Calculations on Eu2CdBi2 (Cmc21) with r²SCAN+rVV10 yield an atomic volume of 32.4 Å³/atom.
Calculations on X1 phase YSO with PBEsol yield a ρ_calc of 4.81 g/cm3. As measured, Y2SiO5 (phase not stated) has a density of 4.49 g/cm³.
With r2SCAN, we obtain for Fe2ThP2 (#139) a ρ_calc of 8.79 g/cm3, a ΔE vs. competing phases of 40 meV atom⁻¹, a cohesion energy of 5.27 eV per atom and a DOS at the Fermi level of 0.40 per eV per atom.
Calculations on thallium(I) fluoride (TlF) (#225) with r2SCAN yield a ρ_calc of 8.60 g/cm3 and a cohesion energy of 3.30 eV per atom. As measured, TlF (Pbcm) has a cohesive energy of 582 kJ/mol (heats of formation). As measured, TlF (α) has a density of 8.36 g/cm³.
With r2SCAN, we obtain for ScGaO3 (P63/mmc) an atomic volume of 11.0 Å³/atom.
Calculations on BeScC (#194) with PBE yield a magnetic moment per atom of 0.00 μ_B/atom.
Calculations on CsCl-type RuTi (at 3 GPa) with PET-OMat-S (machine-learned potential) yield an atomic volume of 14.4 Å³/atom. Measurements on RuTi (Pm-3m) at ambient pressure find a volume of 14.47 Å³/atom (diffraction).
Calculations on iodine monochloride (ICl) (#14) with an independent-particle absorption spectrum (r²SCAN+rVV10, shifted to HSE06's gap) yield a birefringence at 589 nm of 0.773, a refractive index at 589 nm of 2.58 and a calculated blueshift of the optical absorption onset from the electronic band gap of 0.20 eV.
Calculations on GaBiTeO6 (#163) with a calculation of effective masses (r²SCAN on HSE06's structure, without spin-orbit coupling) yield an average hole effective mass (r2SCAN) of 0.66 m₀, an electron effective mass for density of states calculations of 0.48 m₀, a lightest principal electron mass of 0.43 m₀, an electron effective mass in the heaviest direction of 0.64 m₀, a CB to CB+1 separation ΔE at the CBM k-point of 1.40 eV and a hole DOS mass of 1.03 m₀.
With PBE, we obtain for rock-salt scandium nitride (+0.75% shear strain between [001] and [110]) a calculated band gap E_g of 0.00 eV. Experimentally, unstrained ScN (Fm-3m) has a band gap of 0.9 eV.
With PBEsol+DMFT at 600 K with a fixed double counting, paramagnetic, we obtain for BeCo2Fe (#225) (double counting: fixed, kelvin: 600) a PM-state E_gap (DMFT) of 0.0 eV, a largest screened local moment along one axis from paramagnetic DMFT of 2.3 Bohr magnetons and a maximum instantaneous local moment along a single axis (DMFT) of 2.61 Bohr magnetons.
Calculations on SrHg(SCN)4 (I222) with r2SCAN yield a calculated band gap E_g of 2.38 eV.